Computed values

Task: estimate the HSE06+D3 result for Cd$_{2}$IP (#26).
Answer: calculated least direct gap 2.30 eV, density 5.24 g/cm³ and energy above competing phases 38 meV/atom

Task: estimate the r2SCAN+rVV10 result for K$_{2}$O$_{3}$Sn$_{2}$ (#199).
Answer: calculated least direct gap 1.40 eV

Task: estimate the DFT-r2SCAN result for NaCa3SbO6 (C2/c).
Answer: calculated least direct gap 3.95 eV

Task: estimate the r2SCAN+rVV10 result for O$_{9}$Po$_{3}$W (#147).
Answer: calculated least direct gap 3.49 eV

Task: estimate the DFT-HSE06 result for MgO$_{4}$W (#63).
Answer: calculated least direct gap 6.37 eV
Experimentally, MgO4W (P2/c) has a band gap of 4.95 eV (77 K, excitation threshold of thermally stimulated luminescence).

Q: What does DFT-HSE06 give for KNa2Bi (Pnma)?
A: The calculated least direct gap is 0.32 eV.

Q: What does DFT-HSE06 give for Ag$_{2}$AsS$_{2}$ (#12)?
A: The calculated least direct gap is 2.24 eV.

Task: estimate the DFT-HSE06 result for β1-F$_{6}$K$_{2}$Th.
Answer: calculated least direct gap 8.98 eV

Task: estimate the HSE06+D3 result for Hg$_{3}$S$_{2}$ (#12).
Answer: calculated least direct gap 1.56 eV, calculated band gap with spin-orbit coupling 0.94 eV, density 9.23 g/cm³ and energy above competing phases 40 meV/atom

Q: What does DFT-HSE06 give for CCaS$_{3}$ (#167)?
A: The calculated least direct gap is 2.62 eV, the density is 2.13 g/cm³ and the energy above competing phases is 288 meV/atom.

Task: estimate the DFT-HSE06 result for ScSiTe3 (P-31m).
Answer: calculated least direct gap 1.67 eV

Task: estimate the DFT-HSE06 result for Ba$_{2}$O$_{6}$TeZn (#225).
Answer: calculated least direct gap 2.75 eV and density 6.93 g/cm³

Q: What does DFT-HSE06 give for InAlAs2 (R3m)?
A: The calculated least direct gap is 1.32 eV.

Task: estimate the DFT-HSE06 result for aphthitalite (K$_{3}$NaO$_{8}$S$_{2}$).
Answer: calculated least direct gap 7.57 eV

Q: What does r2SCAN+U give for F$_{6}$MnTi (#148)?
A: The calculated least direct gap is 2.79 eV.

Q: What does DFT-HSE06 give for GeO$_{3}$Ti (#148)?
A: The calculated least direct gap is 2.61 eV.

Task: estimate the DFT-HSE06 result for Cl$_{2}$Hg (#164).
Answer: calculated least direct gap 3.40 eV
Experiment gives Cl2Hg (Pnma) a band gap of 4.4 eV.

Task: estimate the DFT-HSE06 result for CuHfS$_{3}$Tl (#63).
Answer: calculated least direct gap 1.75 eV

Task: estimate the DFT-HSE06 result for AuPRb$_{2}$ (#63).
Answer: calculated least direct gap 1.45 eV and calculated band gap with spin-orbit coupling 1.38 eV

Q: What does r2SCAN+rVV10 give for Cs2NiO3 (Cmcm)?
A: The calculated least direct gap is 0.56 eV.

Task: estimate the DFT-HSE06 result for Li$_{2}$Se (#194).
Answer: calculated least direct gap 3.80 eV

Q: What does DFT-PBE give for YCuOSe (P4/nmm)?
A: The calculated least direct gap is 1.20 eV.
When YCuOSe (P4/nmm) is measured, the optical gap is 2.58 eV (tetragonal, powder, direct, diffuse reflection).

Task: estimate the DFT-HSE06 result for CaLiN (#62).
Answer: calculated least direct gap 2.44 eV

Task: estimate the DFT-HSE06 result for PrNdN2 (R-3m) (remark: 4f levels left out).
Answer: calculated least direct gap 0.58 eV